cubic FeIr3 (Pm-3m, cubic), (111) in-plane biaxial strain of +0.75%; PBEsol+DMFT; electronic specific heat coefficient 15.236 mJ/(mol K²)
triclinic GaPSSe3 (P1, triclinic); PBEsol; lowest zone-center optical phonon frequency (negative if imaginary) 53.03 1/cm; direction-averaged optical dielectric constant 7.461; isotropically averaged linear thermal expansion coefficient (TEC) at 300 K 14.47 ppm/°C; Grüneisen coefficient at a temperature of 300 K 0.581; C_p at 300 K 136.44 J/(mol K); entropy at 298.15 K 205.74 J/(mol K)
monoclinic Sr3Al2Sn4 (C2/m, monoclinic); r2SCAN; energy above hull (E_hull) 4 meV atom⁻¹; E_coh per atom 3.40 eV per atom; density of states at the Fermi level 0.07 per eV per atom; bare electronic specific heat coefficient γ 1.53 mJ/(mol K²); ρ_calc 4.91 g cm⁻³; formation enthalpy with spin-orbit coupling -0.552 eV per atom
Ni3S2 (R32); PBEsol+DMFT; electronic specific heat coefficient 7.730 mJ/(mol K²) [experiment: Sommerfeld coefficient = 8.1 mJ/(mol K²) (at low temperatures, by heat-pulse calorimetry)]
hexagonal TlGe3TaO9 (P-6c2, hexagonal); r2SCAN; heat capacity at 50 K and constant volume 67 J/(mol K); heat capacity at 100 K and constant volume 127 J/(mol K); heat capacity at 200 K and constant volume 210 J/(mol K); heat capacity at 298 K and constant volume 258 J/(mol K); heat capacity at 600 K and constant volume 316 J/(mol K); heat capacity at 1000 K and constant volume 336 J/(mol K)
cubic TiCo4Pt (F-43m, cubic), (111) in-plane biaxial strain of -1%; PBEsol+DMFT; electronic specific heat coefficient 72.30 mJ/(mol K²)
glassy Si0.74Y0.26O0.609N0.841; r²SCAN+rVV10 (remark: a learned potential made the glass); vibrational entropy at 300 K 1.66 k_B per atom; zero-point energy 97.3 meV atom⁻¹
tetragonal V2In (I4/mmm, tetragonal); r2SCAN; energy above hull (E_hull) 22 meV atom⁻¹; E_coh per atom 3.94 eV per atom; density of states at the Fermi level 1.11 per eV per atom; bare electronic specific heat coefficient γ 7.83 mJ/(mol K²); ρ_calc 7.34 g cm⁻³
cubic Ra2MgMoO6 (Fm-3m, cubic); r2SCAN; heat capacity at 50 K and constant volume 40 J/(mol K); heat capacity at 100 K and constant volume 92 J/(mol K); heat capacity at 200 K and constant volume 166 J/(mol K); heat capacity at 298 K and constant volume 202 J/(mol K); heat capacity at 600 K and constant volume 235 J/(mol K); heat capacity at 1000 K and constant volume 244 J/(mol K)
orthorhombic VGe2 (Pnma, orthorhombic); PBEsol+DMFT; electronic specific heat coefficient 6.528 mJ/(mol K²)
Hf5Si4 (P41212); r2SCAN; heat capacity at 50 K and constant volume 54.0 J/(mol K); heat capacity at 100 K and constant volume 118.8 J/(mol K); heat capacity at 200 K and constant volume 180.0 J/(mol K); heat capacity at 298 K and constant volume 201.6 J/(mol K); heat capacity at 600 K and constant volume 218.7 J/(mol K); heat capacity at 1000 K and constant volume 222.3 J/(mol K)
orthorhombic ordered Ta0.5Nb0.5Au (Cmm2, orthorhombic), (010) facet, t_film = 4.2 Å; PBEsol+DMFT; electronic specific heat coefficient 2.914 mJ/(mol K²)
rhombohedral Ti2InN (R3m, rhombohedral); r2SCAN; energy above hull (E_hull) 25 meV atom⁻¹; E_coh per atom 5.32 eV per atom; density of states at the Fermi level 0.55 per eV per atom; bare electronic specific heat coefficient γ 5.16 mJ/(mol K²); ρ_calc 6.51 g cm⁻³ [experiment: Ti2InN (P63/mmc): density = 6.54 g/cm³ (theoretical density from lattice parameters)]
tetragonal La2Pt4Ga3Ge (P-4m2, tetragonal); r2SCAN; energy above hull (E_hull) 0.0 meV atom⁻¹; E_coh per atom 5.37 eV per atom; density of states at the Fermi level 0.50 per eV per atom; bare electronic specific heat coefficient γ 11.7 mJ/(mol K²); ρ_calc 11.41 g cm⁻³; formation enthalpy with spin-orbit coupling -1.050 eV per atom
orthorhombic LaPt3Ga5 (Pnma, orthorhombic); r2SCAN; energy above hull (E_hull) 0.0 meV atom⁻¹; E_coh per atom 4.79 eV per atom; density of states at the Fermi level 0.34 per eV per atom; bare electronic specific heat coefficient γ 7.20 mJ/(mol K²); ρ_calc 11.13 g cm⁻³; formation enthalpy with spin-orbit coupling -0.864 eV per atom
monoclinic Rb5Np2O8(O2)2 (C2/m, monoclinic); r2SCAN; energy above hull (E_hull) 137 meV atom⁻¹; E_coh per atom 4.46 eV per atom; density of states at the Fermi level 0.35 per eV per atom; bare electronic specific heat coefficient γ 15.6 mJ/(mol K²); ρ_calc 4.83 g cm⁻³; formation enthalpy with spin-orbit coupling -2.046 eV per atom